Calculated properties

| formula | space group | theory | remark | Pugh's ductility index (B/G) | vl [km s⁻¹] | shear-wave speed cs [km s⁻¹] | average elastic wave velocity vm [km s⁻¹] | Debye temperature [K] | theoretical minimum κL [W/(m K)] | measured |
|---|---|---|---|---|---|---|---|---|---|---|
| ordered YZn₂Ga₀.₅Al₁.₅ | #115 | r2SCAN | metallic, and in good metals electrons carry most of the heat | 1.68 | 5.31 | 3.06 | 3.40 | 385 | 0.92 | - |
| Y4GaPSe2 | P2/m | r2SCAN | metallic, and in good metals electrons carry most of the heat | 1.55 | 5.12 | 3.02 | 3.34 | 343 | 0.74 | - |
| α-RbN₃ | #140 | r2SCAN | - | 2.03 | 3.51 | 1.92 | 2.14 | 240 | 0.58 | - |
| MgCu₂Au₂ | #12 | r2SCAN | metallic, and in good metals electrons carry most of the heat | 3.62 | 3.78 | 1.70 | 1.92 | 231 | 0.66 | - |
| Tb₂Ni₂In | #127 | r2SCAN | metallic, and in good metals electrons carry most of the heat | 2.24 | 3.90 | 2.07 | 2.31 | 254 | 0.61 | - |
| fergusonite YTaO₄ | #15 | r2SCAN | - | 2.12 | 5.94 | 3.19 | 3.57 | 461 | 1.3 | mean speed of sound 2.948 km/s (polycrystal, ultrasonic pulse echo) |
| Ga5As3Te3 | Pmm2 | r²SCAN+rVV10 | - | 1.60 | 4.17 | 2.44 | 2.70 | 271 | 0.57 | - |
| CuGeSbO5 | C2/c | r2SCAN | - | 2.12 | 5.86 | 3.15 | 3.52 | 459 | 1.3 | - |
| Ti₃CuGa₂ | #65 | r2SCAN | metallic, and in good metals electrons carry most of the heat | 1.90 | 5.83 | 3.24 | 3.61 | 434 | 1.1 | - |
| Dy₂B₄C | #71 | r2SCAN | metallic, and in good metals electrons carry most of the heat | 1.26 | 6.69 | 4.15 | 4.58 | 603 | 1.6 | - |
| LaMg₄Ru | #51 | r2SCAN | metallic, and in good metals electrons carry most of the heat | 1.95 | 4.34 | 2.39 | 2.67 | 278 | 0.62 | - |
| Zr₅Ru₃ | #123 | r2SCAN | metallic, and in good metals electrons carry most of the heat | 2.18 | 5.43 | 2.90 | 3.24 | 364 | 0.89 | - |
| Sr₅InAl₂ | #140 | r2SCAN | metallic, and in good metals electrons carry most of the heat | 1.85 | 3.56 | 2.00 | 2.22 | 196 | 0.37 | - |
| Ba₄LaS₅ | #87 | r²SCAN+rVV10 | metallic, and in good metals electrons carry most of the heat | 1.79 | 4.49 | 2.54 | 2.82 | 268 | 0.54 | - |
| HfZr2Pt | P4/mmm | r2SCAN | metallic, and in good metals electrons carry most of the heat | 2.37 | 4.25 | 2.21 | 2.47 | 269 | 0.65 | - |
| Sr₂MgPd₃Al₄ | #115 | r2SCAN | metallic, and in good metals electrons carry most of the heat | 3.89 | 4.40 | 1.93 | 2.17 | 235 | 0.60 | - |
| Mg2Ga9Sn | P4/mmm | r2SCAN | metallic, and in good metals electrons carry most of the heat | 12.0 | 3.28 | 0.90 | 1.03 | 115 | 0.40 | - |
| Ca2RhPdZn | Imm2 | r2SCAN | metallic, and in good metals electrons carry most of the heat | 2.38 | 4.52 | 2.34 | 2.62 | 285 | 0.68 | - |
| Cu6InGe | Pmm2 | r2SCAN | metallic, and in good metals electrons carry most of the heat | 2.93 | 4.65 | 2.25 | 2.53 | 320 | 0.92 | - |
| Zn₂FeTa₂O₈ | #15 | r²SCAN+U | - | 2.87 | 5.30 | 2.58 | 2.90 | 384 | 1.2 | - |
| Sc₆Rh₂Al | #71 | r2SCAN | metallic, and in good metals electrons carry most of the heat | 2.44 | 5.36 | 2.76 | 3.09 | 335 | 0.80 | - |
| RbOH·H₂O | #36 | r2SCAN | - | 2.24 | 3.70 | 1.96 | 2.19 | 289 | 0.83 | - |
| Y₂V₂Si₂C | #12 | r2SCAN | metallic, and in good metals electrons carry most of the heat | 1.55 | 6.82 | 4.01 | 4.44 | 515 | 1.2 | - |
| InPTe4 | P-42c | r²SCAN+rVV10 | - | 2.61 | 2.19 | 1.10 | 1.24 | 111 | 0.22 | - |
| Mg2NbN3 | Cmc21 | r2SCAN | - | 2.39 | 7.09 | 3.67 | 4.11 | 519 | 1.4 | - |
| MnFe₆P₄ | #187 | r2SCAN | metallic, and in good metals electrons carry most of the heat | 1.90 | 6.00 | 3.33 | 3.71 | 491 | 1.4 | - |
| BaSr4Cu2N4 | P4/ncc | r2SCAN | - | 2.16 | 4.43 | 2.37 | 2.64 | 281 | 0.65 | - |
| Y₁₂Co₆Te | #204 | r2SCAN | metallic, and in good metals electrons carry most of the heat | 1.95 | 3.98 | 2.20 | 2.45 | 251 | 0.55 | - |
| La₂ZnGa₂ | #12 | r2SCAN | metallic, and in good metals electrons carry most of the heat | 1.89 | 3.85 | 2.14 | 2.39 | 244 | 0.53 | - |
| MgFeCo₂C | #12 | r2SCAN | metallic, and in good metals electrons carry most of the heat | 1.55 | 6.52 | 3.84 | 4.26 | 565 | 1.6 | - |
| BiS₂ | #12 | r²SCAN+rVV10 | - | 1.83 | 3.22 | 1.81 | 2.02 | 208 | 0.46 | - |
| WMnB | Pmma | r2SCAN | metallic, and in good metals electrons carry most of the heat | 1.44 | 6.36 | 3.82 | 4.23 | 572 | 1.6 | - |